Reported measurements

- K3Mn2F7 (tetragonal, I4/mmm, 24 atoms per cell): volume of the conventional unit cell (lab-measured) 380 Å³
- EuAg5 (CaCu5 type, P6/mmm, Z = 1, powder): volume of the conventional unit cell (lab-measured) 127 Å³
- Ca5F(PO4)3 (H5_7 type, P63/m, 42 atoms per cell): volume of the conventional unit cell (lab-measured) 525 Å³
- MnSb (P63/mmc, 4 atoms per cell, diffraction): volume of the conventional unit cell (lab-measured) 85 Å³
- Ce2TeO2 (I4/mmm, Z = 2, powder X-ray diffraction): volume of the conventional unit cell (lab-measured) 214 Å³
- Eu3Ba2Mn2Cu2O12 (n = 4 Ruddlesden-Popper-derived, I4/mmm, 42 atoms per cell, 298 K): volume of the conventional unit cell (lab-measured) 533 Å³
- NaErS2O8 (P21/m, 24 atoms per cell, diffraction): volume of the conventional unit cell (lab-measured) 305 Å³
- SnSe2 (P-3m1, Z = 1, powder X-ray diffraction): volume of the conventional unit cell (lab-measured) 77 Å³
- NaGdGeO4 (Pnma, 28 atoms per cell, polycrystal, 295 K, powder X-ray diffraction): volume of the conventional unit cell (lab-measured) 400 Å³
- C9H5N (P-1, Z = 2, 173 K, diffraction): volume of the conventional unit cell (lab-measured) 347 Å³
- Cs3O (P63/mcm, 8 atoms per cell): volume of the conventional unit cell (lab-measured) 502 Å³
- MoAl12 (Im-3, Z = 2, powder diffraction): volume of the conventional unit cell (lab-measured) 434 Å³
- Y(Fe2Ge)2 (P42/mnm, Z = 2, polycrystal, 293 K, neutron powder diffraction): volume of the conventional unit cell (lab-measured) 207 Å³
- PrMg2 (Fd-3m, 24 atoms per cell): volume of the conventional unit cell (lab-measured) 658 Å³
- C (R-3m, hexagonal axes, 24 atoms per cell, diffraction): volume of the conventional unit cell (lab-measured) 280 Å³
- ScMn2 (P63/mmc, Z = 4, powder): volume of the conventional unit cell (lab-measured) 181 Å³
- FeBO3 (calcite type, R-3c, hexagonal axes, Z = 6, 673 K, X-ray powder diffraction): volume of the conventional unit cell (lab-measured) 275 Å³
- AsP3H18C6S6O6 (P-1, 80 atoms per cell, 296 K, diffraction): volume of the conventional unit cell (lab-measured) 1080 Å³
- ZnV2O4 (spinel, Fd-3m, Z = 8): volume of the conventional unit cell (lab-measured) 591 Å³
- Cs3SbO3 (P213, 28 atoms per cell, 293 K, diffraction): volume of the conventional unit cell (lab-measured) 763 Å³
- Cr3P (Ni3P type, I-4, 32 atoms per cell): volume of the conventional unit cell (lab-measured) 382 Å³
- NpN (Fm-3m, 8 atoms per cell): volume of the conventional unit cell (lab-measured) 118 Å³
- BaCo2(PO4)2 (R-3, hexagonal axes, Z = 3, 4.2 K): volume of the conventional unit cell (lab-measured) 471 Å³
- Cs2RhF6 (trigonal, P-3m1, Z = 1, X-ray diffraction): volume of the conventional unit cell (lab-measured) 167 Å³
- AuGa2 (fluorite, Fm-3m, Z = 4): volume of the conventional unit cell (lab-measured) 223 Å³
- Ho (A3, P63/mmc, 2 atoms per cell): volume of the conventional unit cell (lab-measured) 62 Å³
- CoSi (B20 cubic, P213, 8 atoms per cell, 300 K, powder XRD): volume of the conventional unit cell (lab-measured) 88 Å³
- Gd4Si2O7Se3 (tetragonal, I41/amd, 128 atoms per cell): volume of the conventional unit cell (lab-measured) 2010 Å³
- C4H4N3Cl (P21/c, Z = 4, 294 K, diffraction): volume of the conventional unit cell (lab-measured) 570 Å³
- CaAl12O19 (hexagonal, P63/mmc, Z = 2): volume of the conventional unit cell (lab-measured) 580 Å³
- TbBi2ClO4 (P4/mmm, 8 atoms per cell, diffraction): volume of the conventional unit cell (lab-measured) 133 Å³
- CoSb (hexagonal, P63/mmc, 4 atoms per cell): volume of the conventional unit cell (lab-measured) 67 Å³